{"formula": "InTlLi₂Te₄", "sg": "I4̄, tetragonal", "xc": "HSE06", "calculated least direct gap [eV]": 1.71, "calculated band gap with spin-orbit coupling [eV]": 1.39, "calculated least direct gap with spin-orbit coupling [eV]": 1.41}
{"formula": "fcc Pb(110) on cubic Y₂O₃(110)", "xc": "r²SCAN+rVV10", "remark": "this method failed a lab check: work of separation", "work of separation [J/m²]": 0.65}
{"formula": "C14H15NO3S", "sg": "P21", "xc": "r²SCAN+rVV10", "gap slope with pressure [meV/GPa]": -134, "calculated gap slope with log volume [eV]": 1.49, "calculated least direct gap slope with log volume [eV]": 1.48, "hydrostatic bulk modulus [GPa]": 11.1}
{"formula": "SnGeSb2Se5", "sg": "R3m", "xc": "rVV10", "density [g/cm³]": 5.448, "mean distance to the nearest neighbour [Å]": 2.827, "lattice constant a [Å]": 4.110, "lattice constant c [Å]": 51.87, "mean distance from the Se site to its first shell of neighbours [Å]": 2.935}
{"formula": "ThNi₂Se₄", "sg": "I4₁/a, tetragonal", "xc": "r2SCAN", "net magnetic moment [μB/atom]": 0.0}
{"formula": "AuPd₂Cs₂(0001) surface", "sg": "R3̄m, rhombohedral", "xc": "RPBE", "adsorption energy of H by RPBE [eV]": 0.14, "adsorption energy of S by RPBE [eV]": -0.783, "adsorption energy of H less that of S by RPBE [eV]": 0.92}
{"formula": "CoNiTe₃", "sg": "R3̄m, rhombohedral", "xc": "r²SCAN+rVV10", "net magnetic moment [μB/atom]": 0.0}
{"formula": "AgSO₃F", "sg": "P2₁, monoclinic", "xc": "GW (G0W0@r²SCAN)", "calculated band gap [eV]": 5.7}
{"formula": "Al₈Cu₄Ca", "sg": "I4/mmm, tetragonal", "xc": "r2SCAN", "plasma energy [eV]": 4.6, "root mean square Fermi speed [×10⁶ m/s]": 0.77, "states of both spins at Fermi level [per eV per atom]": 0.20, "electron phonon coupling lambda": 0.19, "transport electron phonon coupling": 0.20, "phonon energy below which half of the transport coupling lies [meV]": 24}
{"formula": "Al₂GaCo₅B₂", "sg": "P4/mbm, tetragonal", "case": "neutral B-site vacancy, B-rich", "xc": "r2SCAN", "formation energy [eV]": 1.5}
{"formula": "B1 SrS", "lab value": "volume 27.14 Å³/atom (diffraction)", "xc": "PBE+D3", "volume [Å³/atom]": 27}
{"formula": "UNa₂O₄", "sg": "C2/m, monoclinic", "xc": "r²SCAN+rVV10", "shear modulus [GPa]": 21.4, "Young's modulus [GPa]": 58.5}